Calculated properties

Pu₃MnBa₄O₁₂ in Fmm2
functional: r²SCAN
atomic volume: 15.9 Å^3/atom

Ag₃AsO₄ in R3c
functional: r²SCAN
bulk modulus (K): 77.4 GPa

Ga₂ZnRh₃ in P4/mmm
functional: r²SCAN
Vzz(Zn): 0.74 ×10²¹ V/m²
asymmetry parameter of the electric field gradient at Zn: 0.00
size of the Zn NMR quadrupolar coupling CQ: 2.18 MHz
highest Zn NQR frequency: 0.654 MHz
Vzz(Ga): -0.33 ×10²¹ V/m²
asymmetry parameter of the electric field gradient at Ga: 0.00

tetragonal ZrO₂(001) grown on BiOI(001)
functional: r2SCAN+rVV10
work of separation: 0.23 J m-2
smallest cross-interface atomic separation: 3.24 Å
interface dipole (ID): 0.11 eV

In₁₄Pt₁₁Ce₆ in C2/m
functional: r²SCAN
calculated band gap with SOC: 0.00 eV

LaCuSi3 in Fmm2
functional: rMS-RPBEl
density of states within about 0.4 eV of the Fermi energy: 0.377 states/eV per atom

CoMn₂Cr in Fm-3m
functional: GGA-PBEsol
remark: doubtful
c12: 134.3 GPa
c44: 131.2 GPa
largest local magnetic moment (spin contribution): 2.339 μ_B
Poisson's ratio νH in the Hill approximation: 0.256

Al₂CO in Pna2₁
functional: r²SCAN
hole effective mass along the c axis: 0.76 m0
b-axis hole effective mass: 2.0 m0
mh* (∥ a): 2.1 m0

InYO₃ in R-3c
functional: r²SCAN
atomic volume: 13.2 Å^3/atom
experimental value: InYO3 (P63cm): volume = 13.86 Å³/atom (diffraction)

CsCdCrCl6 in P312
functional: r2SCAN+U+rVV10
E_above_hull: 47 meV atom⁻¹
D_calc: 3.03 g/cm3

Y2Rh2Zn in Immm
functional: r²SCAN
average Bader charge of Y: 1.63 e
average Bader charge of Rh: -1.56 e
average Bader charge of Zn: -0.15 e

SnFe₆La₁₂ in Im-3
functional: r²SCAN
average Bader charge of La: 0.81 e
average Bader charge of Fe: -1.24 e
average Bader charge of Sn: -1.95 e

ZnIrHf in Cmcm
functional: r²SCAN
ħω_p (intraband, unscreened): 5.12 eV
lowest of the three principal unscreened plasma energies: 3.56 eV
lowest plasmon energy: 14.19 eV
solar absorptivity of the opaque material: 47 %
light transmittance τv of a 10 nm layer: 34 %
hyperbolic bandwidth: 0.00 eV

Ba₃Si₄ in P4₂/mnm
functional: r²SCAN
remark: without LO-TO splitting
highest-frequency Γ mode without LO–TO splitting: 448 cm-1

Ir₂RhNiCo₄ in P4/mmm
functional: r²SCAN
magnetisation μ0M: 1.38 T
spin polarisation P(EF): -50 %

In5GaS6 in P21/m
functional: r2SCAN shifted to the HSE06 gap
calculated onset energy in excess of the band gap Eg: 0.11 eV
direct absorption onset at α = 10 μm⁻¹: 2.89 eV
absorption coefficient at 589 nm from direct transitions: 2.6 per μm
η_max of an ideal 0.5 μm thick solar cell (direct transitions only): 25.6 %

AuTa in P4/nmm, under uniaxial strain of +1.2% in the [100] direction
functional: GGA-PBEsol
lowest optical phonon frequency at Γ (imaginary shown as negative): 48.13 cm-1

AlGaAg₂Te₄ in I-42m, temperature: 600, bands: hse06, carriers: electrons, doping: 19
functional: phonons at Γ and the response to a field (r2SCAN+rVV10)
low-frequency dielectric constant used as input to AMSET: 11.0
effective polar-optical-phonon (POP) energy: 26 meV

NiCu₂K₂F₆ in C2/m
functional: r2SCAN+U shifted to the HSE06 gap
nb(589 nm): 1.56
real part of the refractive index at 589 nm with the electric field 4° off the a axis: 1.56
n (λ = 589 nm, E nearly ⊥ ab): 1.68

MoCrN in P4/nmm
functional: MACE-MPA-0 (machine-learned potential)
lowest optical phonon frequency at Γ (imaginary shown as negative): 98.10 cm-1

WPaPbO₆ in P-31c
functional: r²SCAN
Pb 6s PDOS per atom integrated over occupied states: 1.9
occupied Pb 6s band centre relative to the VBM: -8.01 eV
Pb 6p PDOS per atom integrated over occupied states: 0.8
occupied Pb 6p band centre relative to the VBM: -5.98 eV
Pa 6d PDOS per atom integrated over occupied states: 1.5
occupied Pa 6d band centre relative to the VBM: -6.33 eV

Ti4GeSi7 in P-1, dilute Ru solute
functional: r²SCAN
remark: it replaces Si; with a chemical potential of -0.05 eV for the replaced atom
heat of solution with respect to the pure elemental solute: -0.05 eV

Ni2Cd3 in P-3m1, on the lattice of Pd2Cd3
functional: r²SCAN
lowest optical phonon frequency at Γ (imaginary shown as negative): 66.93 cm-1

In₂Zn₂Au₃ in C2/m
functional: r²SCAN
N_5d(EF) of Au in states/(eV·Au atom): 0.074
N_3d(EF) of Zn in states/(eV·Zn atom): 0.006
N_5s(EF) of In in states/(eV·In atom): 0.13
N_5p(EF) of In in states/(eV·In atom): 0.36

rhombohedral Bi₂Te₃ in R-3m, under uniaxial strain of +1.5% in the [11-20] direction
functional: HSE06+D3(BJ)
lowest optical phonon frequency at Γ (imaginary shown as negative): 43.96 cm-1

ZnHf₄N₂ in Cmcm
functional: r²SCAN
phonon-limited resistivity at room temperature along the most conductive direction (r2SCAN): 18.12 micro-ohm cm
resistivity anisotropy ρ_max/ρ_min (r2SCAN): 2.15
phonon-limited resistivity at 77 K from the Ziman formula (r2SCAN): 3.97 micro-ohm cm
r2SCAN phonon-limited TCR at room temperature: 0.389 % per K
Drude relaxation time at room temperature (r2SCAN): 13.8 fs
plasma energy ħω_p (r2SCAN): 3.61 eV

SnNi₂Hf₂ in P4/mbm
functional: r²SCAN
imaginary part of the interband dielectric function at 0.5 eV: 20
imaginary part of the interband dielectric function at 0.75 eV: 32
imaginary part of the interband dielectric function at 1 eV: 38
imaginary part of the interband dielectric function at 1.25 eV: 39
imaginary part of the interband dielectric function at 1.5 eV: 25
imaginary part of the interband dielectric function at 2 eV: 24

RhCo₅ in C2/m
functional: r²SCAN
ρλ along the worst axis: 7.60 ×10⁻¹⁶ Ω m²
spin polarization of the current: 35 %

PbHg2UO6 in R-3
functional: HSE
calculated electronic band gap: 2.64 eV

NaCs4NBr2 in R-3m
functional: GGA-PBEsol
calculated electronic band gap: 0.00 eV

cubic diamond (C), under uniaxial strain of -0.5% in the [110] direction
functional: r²SCAN
lowest optical phonon frequency at Γ (imaginary shown as negative): 1322 cm-1
average κL at room temperature: 2391 W/mK
average κL at room temperature (isotopically pure): 3427 W/mK
experimental value: unstrained C (diamond, Fd-3m): thermal conductivity = 2000 W/(m K)

NaCsSeF₆ in P312, (0001) in-plane biaxial strain of -1%
functional: r2SCAN+D3(BJ)-ATM
direction-averaged optical dielectric constant: 2.091
orientationally averaged refractive index in the long-wavelength limit: 1.446
ne − no: -0.002